Calculated properties

Q: What does DFT-PBEsol give for rock-salt PbSe [Fm-3m]?
A: The volume is 28.4 Å³/atom.
In experiments on it, the volume is 28.67 Å³/atom (298 K, diffraction).

Q: What does DFT-PBEsol give for ordered Ta₀.₅Nb₀.₅N [P-6m2, No. 187]?
A: The volume is 10.6 Å³/atom.

Q: What does r²SCAN+rVV10 give for F₆GaTl₃ [P2₁/c, No. 14]?
A: The volume is 17.5 Å³/atom.

Q: What does r²SCAN+rVV10 give for Al₂MnTe₄ [P-42m, No. 111]?
A: The volume is 31.3 Å³/atom.